Calculated properties

- LuTi3N4 [No. 194]: PBEsol mean atomic volume 10.1 A^3/atom
- GeRu2O5 [Cmc21]: r2SCAN mean atomic volume 10.3 A^3/atom
- Tl3Ce2NpS6 [C2/m]: r2SCAN+rVV10 mean atomic volume 27.8 A^3/atom
- AgCuBi [No. 139]: MS-PBEl mean atomic volume 19.9 A^3/atom
- NbAu2 [No. 191], -3% biaxial strain in the (11-20) plane: rev-vdW-DF2 mean atomic volume 16.7 A^3/atom [experimental value: unstrained NbAu2 (P6/mmm): volume 16.89 Å³/atom (diffraction)]
- ZrTiGe2Sb2 [No. 99]: HSE06 mean atomic volume 19.7 A^3/atom
- VSe2Br2 [No. 2]: r2SCAN+rVV10 mean atomic volume 25.1 A^3/atom
- Hf3WN4 [Cmmm]: HSE06 mean atomic volume 11.1 A^3/atom
- Y2AlAg [No. 225]: WC mean atomic volume 23.3 A^3/atom
- Zn2InP2 [No. 139]: LDA mean atomic volume 18.4 A^3/atom
- Rb3Se2S [No. 189]: r2SCAN+rVV10 mean atomic volume 36.6 A^3/atom
- Mo2CrGa [No. 40]: r2SCAN mean atomic volume 14.3 A^3/atom
- LiFeMoO4Cl [No. 11]: r2SCAN+U mean atomic volume 15.4 A^3/atom [experimental value: volume 15.05 Å³/atom (diffraction)]
- LiPdInF6 [No. 102]: r2SCAN mean atomic volume 12.8 A^3/atom
- Ba3CuSb2O9 [C2/m]: r2SCAN mean atomic volume 13.7 A^3/atom
- Sc4CoZnAlGa [No. 166], 2 + 2 superlattice: PBEsol mean atomic volume 17.5 A^3/atom